Computed values

Task: estimate the PET-MAD, harmonic, on a structure that the potential relaxed and DFT didn't result for Zr3BN5 (Pbam).
Answer: MLIP ratio of the top to the bottom of the first phonon gap (1 if gapless) 1.21, vibrational zero-point energy calculated with a machine learning force field 82.2 meV per atom and S_vib (298 K, MLIP) 144.0 J/(mol K)

In the lab, TiB (Pnma) shows a Sommerfeld coefficient of 2.96 mJ/(mol K²).
Q: What does r2SCAN with the coupling to phonons give for FeB-type TiB?
A: The Sommerfeld constant from r2SCAN with any spin-orbit coupling correction included is 2.77 mJ/(mol K²).

Q: What does DFT (r2SCAN) give for the Nb-V-Mn compound NbVMn2 (Fm-3m) (remark: doubtful: a missing or small moment may come from starting with too little spin, or none)?
A: The wavenumber of the lowest-lying optical phonon at the Brillouin zone centre (negative if imaginary) is 248.1 1/cm, the mean coefficient of linear thermal expansion at T = 300 K is 5.872 ppm/°C, the mean Gruneisen parameter ⟨γ⟩ (300 K) is 1.477, the constant-pressure heat capacity at 300 K is 90.68 J/(mol K) and the S_298.15 is 95.44 J/(mol K).

Q: What does DFT (r2SCAN) give for SrGeTeO6 (P312)?
A: The entropy of lattice vibrations at 50 K is 11.7 J/(mol K), the entropy of lattice vibrations at 100 K is 40.5 J/(mol K), the entropy of lattice vibrations at 200 K is 104.4 J/(mol K), the entropy of lattice vibrations at 298 K is 162.0 J/(mol K), the entropy of lattice vibrations at 600 K is 292.5 J/(mol K) and the entropy of lattice vibrations at 1000 K is 400.5 J/(mol K).

Task: estimate the PBEsol+DMFT result for the Co-Ag-Al compound Co2AgAl3 (P3m1).
Answer: Sommerfeld constant 70.80 mJ/(mol K²)

Task: estimate the DFT (r2SCAN) result for Ti3GeO8 (C222).
Answer: V(300 K) 11.28 Å³ per atom, ρ(300 K) 4.22 g/cm³, static bulk modulus 196 GPa, bulk modulus B at 0 K 192 GPa, bulk modulus B at 300 K 191 GPa and Cp at 300 K 220 J/(mol K)

Task: estimate the PBEsol+DMFT result for the (110) surface of Mg-La-Ni-Al compound MgLaNiAl (Cmc21) (film thickness 4.0 Å).
Answer: Sommerfeld constant 12.244 mJ/(mol K²)

Q: What does DFT (r2SCAN) give for Ca5Au6Zn (Immm)?
A: The energy above the convex hull is 84 meV per atom, the E_coh per atom is 3.41 eV/atom, the electronic DOS g(EF) is 0.52 per eV per atom, the bare Sommerfeld coefficient is 14.6 mJ/(mol K²), the ρ is 9.04 g/cm³ and the E_form (SOC) is -0.711 eV/atom.

Q: What does PBEsol+DMFT give for NbIrZn (P-6m2)?
A: The Sommerfeld constant is 4.866 mJ/(mol K²).

Task: estimate the DFT (r2SCAN) result for Zr3MnAl3Ge2 (P-62m).
Answer: energy above the convex hull 70 meV per atom, E_coh per atom 4.91 eV/atom, electronic DOS g(EF) 0.40 per eV per atom, bare Sommerfeld coefficient 8.46 mJ/(mol K²) and ρ 5.96 g/cm³

Q: What does DFT (r2SCAN) give for D019 WCo3 (P63/mmc)?
A: The specific heat capacity at 300 K is 0.262 J/g·K and the Cel is 1.6 J/(mol K).

Task: estimate the DFT (r2SCAN) result for Fe6Ge2Si (P-62m).
Answer: energy above the convex hull 53 meV per atom, E_coh per atom 4.57 eV/atom, electronic DOS g(EF) 0.33 per eV per atom, bare Sommerfeld coefficient 6.93 mJ/(mol K²) and ρ 7.72 g/cm³

Task: estimate the DFT (r2SCAN) result for co-substituted Au4Al (Co on 3/16 Au sites, Ga on 2/4 Al sites) (remark: it fails the test of stability).
Answer: volume change on formation from the elements -2.49 %, formation energy (E_form) -0.0807 eV/atom and energy relative to competing phases 0.072 eV/atom

Task: estimate the r2SCAN+U result for melilite-type V2CoK2O7.
Answer: entropy of lattice vibrations at 50 K 34 J/(mol K), entropy of lattice vibrations at 100 K 97 J/(mol K), entropy of lattice vibrations at 200 K 208 J/(mol K), entropy of lattice vibrations at 298 K 292 J/(mol K), entropy of lattice vibrations at 600 K 469 J/(mol K) and entropy of lattice vibrations at 1000 K 614 J/(mol K)

Q: What does r2SCAN+rVV10 give for cerium americium arsenide (CeAm3As4) (Cmmm)?
A: The energy above the convex hull is 2 meV per atom, the E_coh per atom is 4.48 eV/atom, the electronic DOS g(EF) is 1.03 per eV per atom, the bare Sommerfeld coefficient is 19.44 mJ/(mol K²) and the ρ is 9.30 g/cm³.

Q: What does DFT (r2SCAN) give for Sr2CaSi2 (P4/mbm)?
A: The energy above the convex hull is 92 meV per atom, the E_coh per atom is 3.46 eV/atom, the electronic DOS g(EF) is 0.67 per eV per atom, the bare Sommerfeld coefficient is 7.85 mJ/(mol K²) and the ρ is 3.01 g/cm³.

Q: What does r2SCAN+U give for kosmochlor (CrNaSi2O6)?
A: The entropy of lattice vibrations at 50 K is 4 J/(mol K), the entropy of lattice vibrations at 100 K is 25 J/(mol K), the entropy of lattice vibrations at 200 K is 85 J/(mol K), the entropy of lattice vibrations at 298 K is 142 J/(mol K), the entropy of lattice vibrations at 600 K is 277 J/(mol K) and the entropy of lattice vibrations at 1000 K is 393 J/(mol K).

Task: estimate the DFT (r2SCAN) result for cerium praseodymium neodymium nitride (Ce3PrNd2N6) (C2/m).
Answer: energy above the convex hull 0.0 meV per atom, electronic DOS g(EF) 0.52 per eV per atom, bare Sommerfeld coefficient 14.6 mJ/(mol K²), ρ 7.74 g/cm³ and net magnetic moment excluding the Pr and Nd 4f moments 0.00 μB per formula unit

Task: estimate the PBEsol+DMFT result for nickel copper telluride (NiCuTe4) (P2/m).
Answer: Sommerfeld constant 8.160 mJ/(mol K²)

Q: What does PBEsol+DMFT give for lutetium nickel silicide (LuNi3Si2) (P6/mmm)?
A: The Sommerfeld constant is 9.354 mJ/(mol K²).

Q: What does PBEsol+DMFT give for tantalum vanadium titanium selenide (TaVTi2Se8) (P-1)?
A: The Sommerfeld constant is 38.23 mJ/(mol K²).

Q: What does DFT (r2SCAN) give for manganese titanium selenide (Mn3TiSe6) (R3)?
A: The entropy of lattice vibrations at 50 K is 45 J/(mol K), the entropy of lattice vibrations at 100 K is 138 J/(mol K), the entropy of lattice vibrations at 200 K is 280 J/(mol K), the entropy of lattice vibrations at 298 K is 374 J/(mol K), the entropy of lattice vibrations at 600 K is 544 J/(mol K) and the entropy of lattice vibrations at 1000 K is 671 J/(mol K).

Task: estimate the DFT (r2SCAN) result for BaMgAu4In2 (R-3m).
Answer: energy above the convex hull 61 meV per atom, E_coh per atom 3.32 eV/atom, electronic DOS g(EF) 0.44 per eV per atom, bare Sommerfeld coefficient 8.32 mJ/(mol K²), ρ 10.52 g/cm³ and E_form (SOC) -0.542 eV/atom

Q: What does DFT (r2SCAN) give for gallium aluminum oxide (Ga2Al3O8) (C2/m)?
A: The Cv(50 K) is 16 J/(mol K), the Cv(100 K) is 65 J/(mol K), the Cv(200 K) is 162 J/(mol K), the Cv(298 K) is 225 J/(mol K), the Cv(600 K) is 292 J/(mol K) and the Cv(1000 K) is 312 J/(mol K).

Q: What does r2SCAN+rVV10 give for a-Sb14Si10Te61Se15 (remark: a learned potential made the glass)?
A: The vibrational entropy (300 K) is 5.66 k_B per atom and the zero-point vibrational energy (ZPVE) is 22.2 meV per atom.

Experiment gives InI (Cmcm) a heat capacity of 52.7 J/(mol K) (single crystal, 300 K).
Q: What does r2SCAN+rVV10 give for indium iodide (InI) (Cmcm)?
A: The Cv(50 K) is 39.8 J/(mol K), the Cv(100 K) is 47.0 J/(mol K), the Cv(200 K) is 49.2 J/(mol K), the Cv(298 K) is 49.6 J/(mol K), the Cv(600 K) is 49.8 J/(mol K) and the Cv(1000 K) is 49.8 J/(mol K).

Task: estimate the PBEsol+DMFT result for ZrV2C2 (R-3m) (on the lattice of TaV2C2).
Answer: Sommerfeld constant 6.265 mJ/(mol K²)

Q: What does DFT (r2SCAN) give for beta1-Cu3Al (Fm-3m)?
A: The entropy of lattice vibrations at 50 K is 14.4 J/(mol K), the entropy of lattice vibrations at 100 K is 42.8 J/(mol K), the entropy of lattice vibrations at 200 K is 93.6 J/(mol K), the entropy of lattice vibrations at 298 K is 128.8 J/(mol K), the entropy of lattice vibrations at 600 K is 196.0 J/(mol K) and the entropy of lattice vibrations at 1000 K is 246.0 J/(mol K).

Q: What does PBEsol+DMFT give for yttrium nickel silicide (YNi3Si2) (P6/mmm)?
A: The Sommerfeld constant is 11.046 mJ/(mol K²).

Q: What does r2SCAN+U give for TaFeLaCaO6 (Pc)?
A: The Cv(50 K) is 34 J/(mol K), the Cv(100 K) is 92 J/(mol K), the Cv(200 K) is 167 J/(mol K), the Cv(298 K) is 202 J/(mol K), the Cv(600 K) is 235 J/(mol K) and the Cv(1000 K) is 244 J/(mol K).

Q: What does r2SCAN+rVV10 give for rubidium copper iron selenide (Rb2CuFeSe4) (Fddd)?
A: The energy above the convex hull is 71 meV per atom, the E_coh per atom is 3.44 eV/atom, the electronic DOS g(EF) is 0.23 per eV per atom, the bare Sommerfeld coefficient is 4.40 mJ/(mol K²) and the ρ is 4.59 g/cm³.

Task: estimate the r2SCAN+rVV10 result for amorphous 63.9TiO2-13.6La2O3-12.2Al2O3-10.2Nb2O5 (mol%) (remark: a learned potential made the glass).
Answer: vibrational entropy (300 K) 2.21 k_B per atom and zero-point vibrational energy (ZPVE) 73.2 meV per atom